Calculations on Ba₅Co₅O₁₃Cl (C2/m) with r2SCAN+U (remark: One structure of this formula that might lie lower, Ba5Co5O13Cl (from the Materials Project, space group P6_3/mmc, with 48 atoms in its primitive cell), went uncalculated, so the energy above the hull may be too low) yield an energy above the ground-state hull of 4 meV/atom.

With r²SCAN, we obtain for the ytterbium indium carbide Yb₃InC (Pm3̄m) (remark: One compound that might be among its lowest competing phases, Yb28In11 (structure by analogy, space group Imm2, with 39 atoms in its primitive cell), went uncalculated, so the energy above the hull may be too low) an energy above the ground-state hull of 48 meV/atom.

With r2SCAN+U, we obtain for the lanthanum cobalt oxide La₃Co₂O₉ (Cc) an energy above the ground-state hull of 96 meV/atom and a mass per unit volume of 6.96 g/cc.

With r2SCAN+U, we obtain for CuMg(SeO4)2 (P21/c) an energy above the ground-state hull of 0.0 meV/atom and a mass per unit volume of 4.12 g/cc.

Calculations on PbSn2I6 (R-3m) with r2SCAN+rVV10 yield an energy above the ground-state hull of 0.0 meV/atom, an energy of cohesion of 2.68 eV atom⁻¹, a mass per unit volume of 5.40 g/cc and a formation energy with SOC of -0.550 eV atom⁻¹.

With r2SCAN+rVV10, we obtain for AgVP₂S₆ (P2/c) an energy above the ground-state hull of 0.0 meV/atom, an energy of cohesion of 3.90 eV atom⁻¹ and a mass per unit volume of 3.35 g/cc.

In experiments on Sr2SiO4 (phase not stated), the density is 4.506 g/cm³. With r²SCAN, we obtain for Sr₂SiO₄ (P2₁/m) an energy above the ground-state hull of 97 meV/atom, an energy of cohesion of 6.00 eV atom⁻¹ and a mass per unit volume of 4.43 g/cc.

With r2SCAN+rVV10, we obtain for C₄H₁₂AgNS₅ (Cc) an energy above the ground-state hull of 89 meV/atom, an energy of cohesion of 3.71 eV atom⁻¹ and a mass per unit volume of 2.02 g/cc.